* monoclinic CeY11Co35GaB24 (space group Cm): r²SCAN density 7.46 g/cm³, energy above competing phases 56 meV/atom, cohesive energy 5.47 eV/atom, states at Fermi level 0.20 per eV per atom
* Sn–Ge–Te–Se glass (11 at.% Sn, 24 at.% Ge, 27 at.% Te and 38 at.% Se): r2SCAN+rVV10 (remark: a learned potential made the glass) density 5.05 g/cm³
* trigonal Ga3BN2P2 (space group P3m1): r²SCAN density 4.725 g/cm³, mean distance to the nearest neighbour 1.921 Å, lattice constant a 3.340 Å, lattice constant c 11.27 Å, mean distance from the Ga site to its first shell of neighbours 2.013 Å
* tetragonal InSb4F13 (space group I-4): r²SCAN density 4.72 g/cm³
* triclinic SrTi2H6 (space group P-1): r²SCAN density 3.29 g/cm³, energy above competing phases 49 meV/atom, cohesive energy 3.33 eV/atom, states at Fermi level 0.23 per eV per atom
* orthorhombic gadolinium manganite (GdMnO3) (space group Pnma): r2SCAN+U density 7.41 g/cm³, energy above competing phases -40 meV/atom
* BaY2SnSe6 (space group P-1): r²SCAN density 4.48 g/cm³, energy above competing phases 57 meV/atom, cohesive energy 4.56 eV/atom
* AgVS2 (space group P63/mmc): r2SCAN+rVV10 density 5.39 g/cm³, energy above competing phases 1 meV/atom, cohesive energy 4.37 eV/atom
* cubic strontium (Sr) (space group Fm-3m), no spin: r²SCAN density 2.56 g/cm³, cohesive energy 1.79 eV/atom, states at Fermi level 1.539 per eV per atom [measured: Sr (fcc, Fm-3m): cohesive energy 1.7 eV per atom; Sr (α, fcc, Fm-3m): density 2600 kg/m³ (293 K)]
* rhombohedral perovskite lanthanum chromite: r²SCAN (remark: not the ground state) density 6.733 g/cm³, mean distance to the nearest neighbour 2.066 Å, lattice constant a 5.544 Å, lattice constant c 13.28 Å, mean distance from Cr to its 6 nearest neighbours 1.979 Å [measured: a = 5.53, c = 13.354 Å (diffraction); LaCrO3 (Pnma): density 6.7 g/cm³]
* orthorhombic B4As3P (space group Pmn2_1): r²SCAN density 4.72 g/cm³, cohesive energy 4.76 eV/atom
* Mg3Pd2Pt (space group P-3m1): r²SCAN (remark: elastically unstable) density 8.54 g/cm³
* monoclinic Ni2Pd8Ag (space group C2/m): r²SCAN density 11.2 g/cm³
* orthorhombic Te2S4 (space group Cmc2_1): rev-vdW-DF2 density 4.06 g/cm³, energy above competing phases 37 meV/atom
* tetragonal Ti6Rh2MnCo3 (space group I4mm): PBEsol density 7.575 g/cm³, mean distance to the nearest neighbour 2.549 Å, lattice constant a 4.203 Å, lattice constant c 17.98 Å, mean distance from Co to its 8 nearest neighbours 2.549 Å, mean distance from Mn to its 8 nearest neighbours 2.545 Å
* Lu2Ru0.5Ti1.5O7 (space group Fd-3m), substitutionally disordered alloy: r²SCAN density 7.71 g/cm³